First-principles data

crystal & space group & system & method & remark & result \\
\hline
magnesium cobalt chromium sulfide (MgCoCrS4) & Imma, #74 & - & DFT-r2SCAN & - & electron occupation of the 3d subshell per cobalt atom 7.6; Co 3d-band center vs. VBM (occupied states) -1.37 eV; electron occupation of the 3d subshell per chromium atom 4.7; Cr 3d-band center vs. VBM (occupied states) -1.87 eV; electron occupation of the 3p subshell per sulfur atom 4.8; S 3p-band center vs. VBM (occupied states) -2.92 eV \\
iron scandium fluoride (FeScF6) & Fm-3m, #225 & - & r2SCAN+U shifted to the HSE06 gap & - & direct optical absorption onset E_onset at 10 μm⁻¹ 6.26 eV; 589 nm absorption coefficient due to k-conserving transitions 0.00 per μm; ideal solar cell efficiency for a 0.5 μm thick absorber with direct absorption only 0.0 % \\
tungsten hafnium sulfide (WHf3S8) & P-6m2, #187 & - & r2SCAN+rVV10 & - & lowest zone-center optical phonon frequency (negative if imaginary) 13.33 cm-1 \\
Am(OH)2Cl & P21/m, #11 & - & r2SCAN shifted to the HSE06 gap & - & refractive index at 589 nm for light polarized at 46° to a 1.83; 589 nm refractive index for polarization 23° off the c-axis 1.90; refractive index nb at 589 nm 1.94 \\
hafnium ruthenium antimonide (Hf2Ru3Sb2) & R3m, #160 & (01-15) facet, Hf-terminated, with Ru and Sb beneath & DFT-r2SCAN & - & electron work function 3.6 eV \\
intermetallic La5Cu6 & Cmmm, #65 & - & DFT-r2SCAN & - & electron occupation of the 5d subshell per lanthanum atom 2.3; mean energy of the filled lanthanum 5d states measured from the Fermi level -1.75 eV; electron occupation of the 4f subshell per lanthanum atom 0.1; mean energy of the filled lanthanum 4f states measured from the Fermi level -1.58 eV; electron occupation of the 3d subshell per copper atom 9.7; mean energy of the filled copper 3d states measured from the Fermi level -3.24 eV \\
Sc2Ir2O7 & Fd-3m & - & DFT-r2SCAN & - & EFG Vzz (Sc) -4.28 ×10²¹ V/m²; Sc-site field-gradient asymmetry parameter 0.00; abs(CQ) for Sc 22.8 MHz; frequency of the uppermost Sc NQR line 4.88 MHz \\
barium strontium oxide (BaSr3O4) & Pm-3m, #221 & - & r2SCAN+rVV10 & - & CB to CB+1 separation ΔE at the CBM k-point 0.00 eV; smallest separation ΔE_min to the next band for near-edge hole states 0.00 eV; hole effective mass in the lightest direction 0.92 mₑ; effective hole mass mh* along the direction of largest mass 0.92 mₑ; depth of the highest opposite-spin valence state below the valence band maximum 0.00 eV; energy separation to the next band at the valence band maximum 0.00 eV \\
a-ZTO (Sn:Zn = 69:31) & - & - & DFT-r2SCAN & a learned potential made the glass & low-frequency dielectric constant 14.436 \\
beryllium zinc tin arsenide (BeZnSn2As4) & I-42m, #121 & - & DFT-r2SCAN & - & EFG Vzz (Be) 0.045 ×10²¹ V/m²; Be-site field-gradient asymmetry parameter 0.00; abs(CQ) for Be 0.058 MHz; frequency of the uppermost Be NQR line 0.029 MHz; EFG Vzz (Zn) 2.11 ×10²¹ V/m²; Zn-site field-gradient asymmetry parameter 0.00 \\
In2B2PAs3 & Cm & - & GAM & - & enthalpy of formation 0.4 eV/atom \\
barium zirconium oxide (Ba4Zr3O10) & I4/mmm, #139 & - & an estimate of Ce³⁺'s light (PBEsol ΔSCF and a learned potential's force constants) & - & predicted Stokes shift ΔS of the Ce³⁺ activator 0.34 eV; estimated bandwidth of each component of the Ce³⁺ emission doublet at 300 K 239 meV \\